Task: estimate the r²SCAN result for GaAlN2 (space group #156).
Answer: shear modulus μ 122 GPa and modulus of elasticity 306 GPa

Task: estimate the r²SCAN result for NiPt7Si4 (space group #111).
Answer: shear modulus μ 59 GPa and modulus of elasticity 164 GPa

Experiment gives FeRh (Pm-3m) a Young's modulus of 170 GPa (measured Young's modulus).
Task: estimate the r²SCAN result for B2 iron rhodium.
Answer: shear modulus μ 86.3 GPa, modulus of elasticity 229 GPa, negative ratio of transverse to axial strain 0.32, volumetric mass density 9.84 g/cc, bulk modulus under hydrostatic loading 216 GPa and universal elastic anisotropy (AU) 0.46

Q: What does r²SCAN give for Fe7Ni2 (space group P-3m1)?
A: The shear modulus μ is 89 GPa and the modulus of elasticity is 229 GPa.

Task: estimate the r2SCAN+U result for CoP4O12 (space group #2).
Answer: shear modulus μ 22.1 GPa, modulus of elasticity 43.9 GPa, negative ratio of transverse to axial strain -0.01, volumetric mass density 2.72 g/cc, bulk modulus under hydrostatic loading 12.4 GPa and universal elastic anisotropy (AU) 4.0

Task: estimate the r²SCAN result for normal spinel Mg2SnO4 (space group Fd-3m).
Answer: shear modulus μ 73 GPa and modulus of elasticity 190 GPa

When AlPO4 (α-quartz type, P3121) is measured, the shear modulus is 33.02 GPa (298 K, Hill average from single-crystal constants, ultrasonic pulse).
Task: estimate the r²SCAN result for AlVO4-type aluminium phosphate (space group #2).
Answer: shear modulus μ 83 GPa and modulus of elasticity 210 GPa

Q: What does r2SCAN+U give for A-site-ordered perovskite LaCu3Mn4O12?
A: The shear modulus μ is 105 GPa, the modulus of elasticity is 270 GPa, the negative ratio of transverse to axial strain is 0.29, the volumetric mass density is 6.28 g/cc, the bulk modulus under hydrostatic loading is 211 GPa and the universal elastic anisotropy (AU) is 0.03.

Q: What does r²SCAN give for Y2RhPtSi4 (space group #38)?
A: The shear modulus μ is 52.6 GPa, the modulus of elasticity is 140 GPa, the negative ratio of transverse to axial strain is 0.33, the volumetric mass density is 6.83 g/cc, the bulk modulus under hydrostatic loading is 133 GPa and the universal elastic anisotropy (AU) is 0.21.

Task: estimate the r²SCAN result for ScZrAl2 (space group #47).
Answer: shear modulus μ 56.2 GPa, modulus of elasticity 140 GPa, negative ratio of transverse to axial strain 0.25, volumetric mass density 4.09 g/cc, bulk modulus under hydrostatic loading 92.9 GPa and universal elastic anisotropy (AU) 1.3

Q: What does r2SCAN+rVV10 give for CdAlSbSe (space group #160)?
A: The shear modulus μ is 23.4 GPa, the modulus of elasticity is 61.4 GPa, the negative ratio of transverse to axial strain is 0.31, the volumetric mass density is 4.93 g/cc, the bulk modulus under hydrostatic loading is 54.8 GPa and the universal elastic anisotropy (AU) is 0.78.

Q: What does r²SCAN give for Mg5AuIn4 (space group #123)?
A: The shear modulus μ is 15.5 GPa, the modulus of elasticity is 42.1 GPa, the negative ratio of transverse to axial strain is 0.36, the volumetric mass density is 5.94 g/cc, the bulk modulus under hydrostatic loading is 51.3 GPa and the universal elastic anisotropy (AU) is 1.5.

Task: estimate the r²SCAN result for Pd5AlSb (space group #123).
Answer: shear modulus μ 60.8 GPa, modulus of elasticity 162 GPa, negative ratio of transverse to axial strain 0.33, volumetric mass density 9.83 g/cc, bulk modulus under hydrostatic loading 158 GPa and universal elastic anisotropy (AU) 0.72

Task: estimate the r²SCAN result for LaMnNi4 (space group Cmmm).
Answer: shear modulus μ 53.1 GPa, modulus of elasticity 140 GPa, negative ratio of transverse to axial strain 0.32, volumetric mass density 8.03 g/cc, bulk modulus under hydrostatic loading 128 GPa and universal elastic anisotropy (AU) 0.35

Q: What does r2SCAN+U give for SrAg3Ni4O12 (space group Im-3)?
A: The shear modulus μ is 87.6 GPa, the modulus of elasticity is 225 GPa, the negative ratio of transverse to axial strain is 0.28, the volumetric mass density is 6.85 g/cc, the bulk modulus under hydrostatic loading is 173 GPa and the universal elastic anisotropy (AU) is 0.01.

Q: What does r2SCAN+rVV10 give for TaNb4Se2S2 (space group #12)?
A: The shear modulus μ is 68 GPa and the modulus of elasticity is 175 GPa.

Q: What does r2SCAN+rVV10 give for Ba2ZnAsP (space group #59)?
A: The shear modulus μ is 20.8 GPa, the modulus of elasticity is 53.9 GPa, the negative ratio of transverse to axial strain is 0.29, the volumetric mass density is 5.02 g/cc, the bulk modulus under hydrostatic loading is 43.6 GPa and the universal elastic anisotropy (AU) is 0.95.

Task: estimate the r2SCAN+rVV10 result for CrTaTe4 (space group C2/m).
Answer: shear modulus μ 19.2 GPa, modulus of elasticity 47.5 GPa, negative ratio of transverse to axial strain 0.23, volumetric mass density 7.42 g/cc, bulk modulus under hydrostatic loading 26.3 GPa and universal elastic anisotropy (AU) 2.1

Task: estimate the r²SCAN result for Mn2Si (space group #225).
Answer: shear modulus μ 47 GPa and modulus of elasticity 116 GPa

Task: estimate the r2SCAN+rVV10 result for InSn4Te5 (space group #71).
Answer: shear modulus μ 23.9 GPa, modulus of elasticity 61.1 GPa, negative ratio of transverse to axial strain 0.28, volumetric mass density 6.52 g/cc, bulk modulus under hydrostatic loading 46.1 GPa and universal elastic anisotropy (AU) 2.9

Task: estimate the r²SCAN result for BaPd2SnS4 (space group #121).
Answer: shear modulus μ 23.0 GPa, modulus of elasticity 61.8 GPa, negative ratio of transverse to axial strain 0.34, volumetric mass density 5.41 g/cc, bulk modulus under hydrostatic loading 60.2 GPa and universal elastic anisotropy (AU) 0.82

Task: estimate the r²SCAN result for YCuIn2 (space group I4/mmm).
Answer: shear modulus μ 43.9 GPa, modulus of elasticity 109 GPa, negative ratio of transverse to axial strain 0.25, volumetric mass density 7.42 g/cc, bulk modulus under hydrostatic loading 71.3 GPa and universal elastic anisotropy (AU) 0.18

Q: What does r2SCAN+rVV10 give for AgAlSiSe4 (space group #82)?
A: The shear modulus μ is 20.3 GPa, the modulus of elasticity is 52.4 GPa, the negative ratio of transverse to axial strain is 0.29, the volumetric mass density is 4.70 g/cc, the bulk modulus under hydrostatic loading is 41.2 GPa and the universal elastic anisotropy (AU) is 1.2.

Q: What does r2SCAN+rVV10 give for C9H10N4O (space group P-1)?
A: The shear modulus μ is 5.0 GPa, the modulus of elasticity is 13.5 GPa, the negative ratio of transverse to axial strain is 0.35, the volumetric mass density is 1.41 g/cc, the bulk modulus under hydrostatic loading is 10.5 GPa and the universal elastic anisotropy (AU) is 9.1.